Compound	Space group	System	Theory	Remark	Result	experiment
MoSSe	P3m1, No. 156	-	rVV10	without LO-TO splitting	highest-frequency Γ mode without LO–TO splitting 432 cm-1	MoSSe (P3m1): highest zone-centre phonon 442 cm⁻¹ (film, 1 layer, 10 K, Raman)
VPd6Cu	P4/mmm, No. 123	-	r2SCAN	-	largest sphere-integrated spin magnetisation 1.47 Bohr magnetons	-
SrCu2GaSi	Imm2	-	r2SCAN	-	elastic shear modulus 42.5 GPa; Young's modulus E 108 GPa; Poisson's ratio 0.27; crystal density 5.74 g/cm^3; bulk modulus under hydrostatic loading 78.8 GPa; universal elastic anisotropy (AU) 0.41	-
ScInF4	C2/c, No. 15	F self-interstitial	r²SCAN with HSE06 band edges	-	ZPL (e⁻ capture at q = 0) 2.49 eV; classical nonradiative multiphonon (NMP) barrier for electron capture in charge state 0 0.24 eV; vertical emission energy for radiative electron capture by the 0 state 1.13 eV; photoluminescence linewidth at room temperature for recombination of a conduction-band electron with the defect in charge state 0 0.69 eV	-